Simulation summary

| Crystal | Symmetry | System | Method | Remark | Result | experimental value |
|---|---|---|---|---|---|---|
| amorphous Si₃₀C₄₁N₉H₂₀ (2.098 g/cc) | - | - | r2SCAN+rVV10 | a learned potential made the glass; this method failed its lab check; its conductivities tend to be low | thermal conductivity at 100 K from Allen-Feldman theory 0.344 W/(m·K); thermal conductivity at 150 K from Allen-Feldman theory 0.523 W/(m·K); thermal conductivity at 200 K from Allen-Feldman theory 0.649 W/(m·K); thermal conductivity at 250 K from Allen-Feldman theory 0.736 W/(m·K); thermal conductivity at 400 K from Allen-Feldman theory 0.873 W/(m·K); thermal conductivity at 500 K from Allen-Feldman theory 0.916 W/(m·K) | - |
| Sc2InN | R-3m | - | DFT-r2SCAN | - | modulus of the indium nuclear quadrupole coupling e²Qq/h 538 MHz; highest zero-field quadrupole resonance frequency of the In nuclei 89.6 MHz; main component Vzz of the EFG tensor at N 0.22 ×10²¹ V/m²; N quadrupolar asymmetry parameter ηQ 0.00; modulus of the nitrogen nuclear quadrupole coupling e²Qq/h 0.110 MHz; highest zero-field quadrupole resonance frequency of the N nuclei 0.083 MHz | - |
| I-Cu₂WSe₄ | - | temperature: 600, bands: hse06, carriers: holes, doping: 19 | strained cells' levels (r2SCAN, without spin-orbit coupling) | - | hole deformation potential 1.1 eV | - |
| BaP₅ | No. 11 | - | r2SCAN+rVV10 | - | PDOS(EF) of barium 5d orbitals per eV per atom of Ba 0.18; PDOS(EF) of phosphorus 3p orbitals per eV per atom of P 0.33 | - |
| Sc₃SiSe₂ | No. 15 | - | linear response in r2SCAN | - | electron-phonon mass enhancement parameter λ 0.21 | - |
| ordered SnTe₀.₂S₀.₈ | No. 12 | conduction electrons | HSE06 + spin-orbit coupling | - | thermopower at 900 K for a doping level of 1e+19 cm⁻³ -26 uV/K; thermopower at 900 K for a doping level of 1e+20 cm⁻³ -152 uV/K | - |
| Pnma Ca₂Si(001)/P2₁ AsS₂(100) interface | - | - | r2SCAN+rVV10 | - | work of separation 1.60 J/m^2; shortest interatomic distance across the interface 2.19 angstrom; interface dipole potential -1.82 eV | - |
| V6CrFe5 | Immm | - | DFT-r2SCAN | - | calculated bandgap energy 0.00 eV | - |
| Fm3̄m LiF(100)/Fdd2 TiP₂S₆(100) interface | - | - | r2SCAN+rVV10 with HSE06 band edges | - | valence-band edge of LiF above that of TiP₂S₆ -2.32 eV; conduction-band edge of LiF above that of TiP₂S₆ 7.20 eV | - |
| shandite-type Pd₃Tl₂S₂ | - | - | DFT-r2SCAN | - | 11 component of the elastic stiffness tensor in Voigt notation 82.5 GPa; 12 component of the elastic stiffness tensor in Voigt notation 58.5 GPa; 13 component of the elastic stiffness tensor in Voigt notation 42.7 GPa; 33 component of the elastic stiffness tensor in Voigt notation 94.7 GPa; 44 component of the elastic stiffness tensor in Voigt notation 20.1 GPa; 14 component of the elastic stiffness tensor in Voigt notation -2.8 GPa | - |
| KGeH | P21/m | - | r2SCAN+rVV10 | - | mh* (9° from c*) 0.37 mₑ; mh* (∥ b) 2.6 mₑ; m* of holes at 9° from the a-axis 3.8 mₑ | - |
| Ta₄AlC₃ MAX phase | - | - | AM05 | - | elastic tensor component C33 439 GPa; elastic tensor component C44 155 GPa; elastic tensor component C66 171 GPa | - |
| InSbS | No. 62 | - | DFT-HSE06 | - | frequency of the highest optical mode at Γ calculated with the HSE06 hybrid functional, neglecting LO–TO splitting 323 1/cm; integrated molar absorption coefficient of the strongest IR line at the HSE06 level 307 km/mol per formula unit; HSE06 total integrated infrared absorption intensity per unit volume 11.56 km/mol per Å³; HSE06 intensity of the strongest IR band as a share of the total IR intensity 31 % | - |
| Cs₄Ag₂PAs | No. 38 | under biaxial strain of +1.6% in the (100) plane | DFT-HSE06 | - | atomic volume 37.3 Å3/atom | - |
| C₁₄H₆Ag₂N₂O₁₀U | No. 2 | - | r2SCAN+rVV10 | - | main component Vzz of the EFG tensor at U 101 ×10²¹ V/m²; U quadrupolar asymmetry parameter ηQ 0.13 | - |
| Ba₃Ga₂Sb₄ | No. 12 | conduction electrons | r2SCAN + spin-orbit coupling | The undoped crystal's own electrons and holes change the coefficient by 10 μV/K or more up to 10²⁰ per cm³ at 300 K, up to 10²⁰ at 600 K and up to 10²¹ at 900 K, and the second set's often at heavier doping and lower temperature too. Those values, of which some even have their sign reversed, hang on the overlap, and on giving electrons and holes the same relaxation time. r2SCAN can close a real gap. HSE06 gives these bands no gap | thermopower at 600 K for a doping level of 1e+18 cm⁻³ 0 uV/K; thermopower at 600 K for a doping level of 1e+20 cm⁻³ -7 uV/K; thermopower at 600 K for a doping level of 1e+21 cm⁻³ -20 uV/K | - |
| Sc4Bi3 | I-43d | - | r2SCAN+rVV10, quasi-harmonic to first order | - | isochoric temperature derivative of pressure at 300 K from r2SCAN 2.88 MPa/K; Grüneisen γ (300 K, r²SCAN + dispersion correction) 1.78; vdW-corrected r2SCAN CLTE at T = 300 K, averaged over the three axes 14.2 10⁻⁶/K | - |
| SrSnSeTe | No. 25 | - | SevenNet-0 (machine-learned potential) | - | lowest Γ-point phonon frequency excluding acoustic modes (imaginary reported as negative) 35.30 1/cm | - |
| Fm3̄m TiC(100)/P6₃/mmc AuSn(101̄1) interface | - | - | r2SCAN+rVV10 | - | work of separation 1.90 J/m^2; shortest interatomic distance across the interface 2.22 angstrom; V_CPD 0.25 eV | - |
| MgAuGe | No. 216 | - | DFT-r2SCAN | metallic, and in good metals electrons carry most of the heat | Pugh's ratio B/G 3.05; speed of sound (longitudinal) 3.81 km/s; shear wave velocity 1.82 km/s; vm 2.05 km/s; ΘD 225 K; minimum lattice thermal conductivity κ_min 0.57 W/(m·K) | - |
| YLuGe₂O₇ | No. 5 | - | DFT-r2SCAN | - | CBM effective mass 0.43 mₑ | - |
| YAg₇F₁₂ | No. 2 | - | DFT-r2SCAN | - | shortest Ag–F bond length 2.08 angstrom; shortest Y–F bond length 2.16 angstrom | - |
| SnIrO₄ | No. 65 | - | DFT-r2SCAN | - | largest on-site spin moment (sphere-integrated) 0.42 μB | - |
| Dy₃GaO₆ | No. 36 | - | DFT-HSE06 | - | atomic volume 13.2 Å3/atom | volume = 13.43 Å³/atom (diffraction) |